Within HSE06 hybrid DFT, Rb2PtS (Cmcm) is found to have a calculated bandgap energy of 1.8 eV.
Within HSE06@PBE, a two-dimensional structure of In3Se2S (ε_biax = +0.5% in plane) is found to have a calculated bandgap energy of 2.2 eV.
Within r2SCAN meta-GGA, copper(II) sulfide (Amm2) is found to have a calculated bandgap energy of 0.0 eV.
Within HSE06 hybrid DFT, IrSiS (P21/c) is found to have a calculated bandgap energy of 1.8 eV.
Within GW (G₀W₀@PBEsol), ScAlN2 (P4/mmm) is found to have a calculated bandgap energy of 1.8 eV.
Ti5Tc2C4 (I4/mmm) was studied in r2SCAN meta-GGA, where its calculated bandgap energy equals 0.0 eV.
Within HSE06 hybrid DFT, RbNa2Nb3O9 (P3c1) is found to have a calculated bandgap energy of 3.9 eV.
Sc2NbO5 (Cmc2_1) was studied in DFT (PBEsol), where its calculated bandgap energy equals 0.0 eV.
Within LAK, Ge2Si (I4_1/amd) ((001)-plane biaxial strain: +3%) is found to have a calculated bandgap energy of 0.6 eV.
AgAu (P3m1) was studied in DFT (PBEsol), where its calculated bandgap energy equals 0.0 eV.
Cs2PdI4Cl2 (I4/mmm) was studied in r2SCAN meta-GGA, where its calculated bandgap energy equals 0.0 eV.
CsCd (R-3m) was studied in optB86b-vdW, where its calculated bandgap energy equals 0.0 eV.
BaRuSi (P4/nmm) was studied in r2SCAN meta-GGA, where its calculated bandgap energy equals 0.0 eV.
In experiments on ZrAs (P63/mmc) at ambient pressure, the band gap is 0 eV (metallic, no gap). Within r2SCAN meta-GGA, TiP-type ZrAs (P63/mmc) (at 8 GPa) is found to have a calculated bandgap energy of 0.0 eV.
A thin film exposing the (010) face of HfWO4 (~10 Å thick ({110} of the parent tetragonal lattice), outermost O replaced by S) was studied in DFT (PBE), where its calculated bandgap energy equals 0.0 eV.
Within an optimally tuned hybrid with spin-orbit coupling, Sr2AlSbO6 (I4/mmm) is found to have a calculated bandgap energy of 5.0 eV.
Within HSE06 hybrid DFT, Zr3S2Se4 (P-3m1) is found to have a calculated bandgap energy of 0.8 eV.
In experiments on SrSnO3 (Pnma), the band gap is 3.9 eV (powder, 295 K, UV-Vis-NIR reflectance). Within DFT (PBEsol), strontium stannate (P6_3/mmc) is found to have a calculated bandgap energy of 2.1 eV.
Within r2SCAN+rVV10, ordered FrI0.25Br0.75 (Im-3m) is found to have a calculated bandgap energy of 4.4 eV.
Measurements on unstrained In0.5Ga0.5P (phase not stated) find a band gap of 1.86 eV (lattice-matched to GaAs; varies with ordering). Within DFT (PBE), CuAu-type In0.5Ga0.5P ((001)-plane biaxial strain: -2%) is found to have a calculated bandgap energy of 1.1 eV.
A sheet of Ge2PBr (-1% biaxial strain in its plane) was studied in DFT (PBEsol), where its calculated bandgap energy equals 1.0 eV.
CuFeO(AsO4) (Pnnm) was studied in r2SCAN meta-GGA, where its calculated bandgap energy equals 1.5 eV.
Within r2SCAN meta-GGA, CsLaSe6 (P4/nbm) is found to have a calculated bandgap energy of 1.3 eV.
Within r2SCAN meta-GGA, ScTiAl3C4 (P6_3mc) is found to have a calculated bandgap energy of 0.0 eV.
MgCdZnS3 (P3m1) (biaxially strained by +2.4% in the (0001) plane, cell otherwise fixed) was studied in DFT (PBEsol), where its calculated bandgap energy equals 1.4 eV.
Within r2SCAN meta-GGA, RbKAu (Pnma) is found to have a calculated bandgap energy of 0.0 eV.
Within vdW-DF3-opt2, Ca2IBrF2 (P4mm) is found to have a calculated bandgap energy of 3.8 eV.
Within HSE06 hybrid DFT, CuAl4As3Se2 (I-4m2) is found to have a calculated bandgap energy of 1.9 eV.
Within DFT (PBEsol), the (110) facet of B11 TiAg (P4/nmm) (film 4.1 angstroms in thickness) is found to have a calculated bandgap energy of 0.0 eV.
Experimentally, CuScO2 (R-3m) has an optical gap of 3.88 eV (3-layer polytype, powder, UV-vis absorption spectra). Within DD-r2SCANH with spin-orbit coupling, delafossite CuScO2 (R-3m) is found to have a calculated bandgap energy of 3.9 eV.
When MoSeS (P3m1) is measured, the optical gap is 1.68 eV (film, 1 layer, photoluminescence). Within HSE06+D3, MoSeS (P63mc) is found to have a calculated bandgap energy of 1.2 eV.
Within r2SCAN+rVV10, PbHfF6 (P-6) is found to have a calculated bandgap energy of 5.2 eV.